At the PBEsol+DMFT level, Sr8Ir4Co3Pt in R3m shows an electronic heat capacity coefficient γ of 158.35 mJ/(mol K²). According to PBEsol+DMFT, TaW3Nb in Fmm2 has an electronic heat capacity coefficient γ of 6.385 mJ/(mol K²). At the PBEsol+DMFT level, Nb3VC2N2 in R-3m shows an electronic heat capacity coefficient γ of 23.248 mJ/(mol K²). At the PBEsol+DMFT level, LaCo2Al2B in P4/mmm shows an electronic heat capacity coefficient γ of 33.696 mJ/(mol K²). According to PBEsol+DMFT, Ir2Co5 in R-3m (under biaxial strain of +2.25% in the (0001) plane) has an electronic heat capacity coefficient γ of 93.38 mJ/(mol K²). According to PBEsol+DMFT, VPd5 in Cmmm has an electronic heat capacity coefficient γ of 32.730 mJ/(mol K²). According to PBEsol+DMFT, a (11-20) slab of SrPdSb in P-6m2 (film thickness 11.3 Å) has an electronic heat capacity coefficient γ of 4.593 mJ/(mol K²). At the PBEsol+DMFT level, CaCo2B2N in I4/mmm shows an electronic heat capacity coefficient γ of 21.276 mJ/(mol K²). At the PBEsol+DMFT level, BiCuO4 in Cmmm (under biaxial strain of -1% in the (001) plane) shows an electronic heat capacity coefficient γ of 9.210 mJ/(mol K²). At the PBEsol+DMFT level, NbCoPtAl in F-43m shows an electronic heat capacity coefficient γ of 38.032 mJ/(mol K²). At the PBEsol+DMFT level, 1T-niobium disulfide (NbS2) (uniaxial strain ∥ [0001]: -1%) shows an electronic heat capacity coefficient γ of 5.214 mJ/(mol K²). In the lab, NbS2 (P63/mmc) shows a Sommerfeld coefficient of 18.39 mJ/(mol K²) (below 10 K, from the heat capacity, on a polycrystal). According to PBEsol+DMFT, A15 Nb3Au has an electronic heat capacity coefficient γ of 20.688 mJ/(mol K²). When Nb3Au (Pm-3n) is measured, the Sommerfeld coefficient is 22.84 mJ/(mol K²) (A15). According to PBEsol+DMFT, a (10-11) slab of Cr2Rh2C in R-3m (film thickness 7.0 Å) has an electronic heat capacity coefficient γ of 18.390 mJ/(mol K²). According to PBEsol+DMFT, RuCo2AlC in P4/mmm has an electronic heat capacity coefficient γ of 13.400 mJ/(mol K²). According to PBEsol+DMFT, Co8Pt in I4/mmm has an electronic heat capacity coefficient γ of 142.74 mJ/(mol K²). At the PBEsol+DMFT level, a (10-10) slab of MgLaPd2Ge2 in P-3m1 (film thickness 15.0 Å) shows an electronic heat capacity coefficient γ of 8.532 mJ/(mol K²). At the PBEsol+DMFT level, Pb2HfNbO6 in P4/mmm (P4/mmm ordering, 67% unlike pairs) shows an electronic heat capacity coefficient γ of 19.17 mJ/(mol K²). According to PBEsol+DMFT, the (11-20) surface of Ir2CoAl in P3m1 (5.4 Å film) has an electronic heat capacity coefficient γ of 31.808 mJ/(mol K²). According to PBEsol+DMFT, Ti2CoSi2 in P4/mbm has an electronic heat capacity coefficient γ of 7.715 mJ/(mol K²). At the PBEsol+DMFT level, karelianite (vanadium sesquioxide) (V2O3) (uniaxial strain ∥ [11-20]: +3%) shows an electronic heat capacity coefficient γ of 73.40 mJ/(mol K²). At the PBEsol+DMFT level, Fe3ZnGe2 in P6/mmm shows an electronic heat capacity coefficient γ of 104.64 mJ/(mol K²). According to PBEsol+DMFT, FeV2S4 in C2/m has an electronic heat capacity coefficient γ of 28.469 mJ/(mol K²). At the PBEsol+DMFT level, BaRh2Ga in R-3m shows an electronic heat capacity coefficient γ of 9.304 mJ/(mol K²). According to PBEsol+DMFT, a (001) slab of La2Rh2Zn in C2/c (film thickness 3.8 Å) has an electronic heat capacity coefficient γ of 8.020 mJ/(mol K²). According to PBEsol+DMFT, L10 VIr in P4/mmm (under biaxial strain of -0.5% in the (100) plane) has an electronic heat capacity coefficient γ of 6.576 mJ/(mol K²). According to PBEsol+DMFT, Co3AgAl4 in Im-3m has an electronic heat capacity coefficient γ of 23.832 mJ/(mol K²). At the PBEsol+DMFT level, hexagonal Laves phase Be2Mo shows an electronic heat capacity coefficient γ of 2.568 mJ/(mol K²). According to PBEsol+DMFT, Mg2RhIn in Cmcm has an electronic heat capacity coefficient γ of 4.496 mJ/(mol K²). According to PBEsol+DMFT, CoIr3 in Pm-3m has an electronic heat capacity coefficient γ of 16.960 mJ/(mol K²). According to PBEsol+DMFT, PtCoGeSi in P4mm has an electronic heat capacity coefficient γ of 7.772 mJ/(mol K²). At the PBEsol+DMFT level, ZrNiGe in Pnma (+2% [010] uniaxial strain, lateral dimensions fixed) shows an electronic heat capacity coefficient γ of 2.154 mJ/(mol K²). According to PBEsol+DMFT, Co2TiSi2 in I4/mmm has an electronic heat capacity coefficient γ of 7.750 mJ/(mol K²).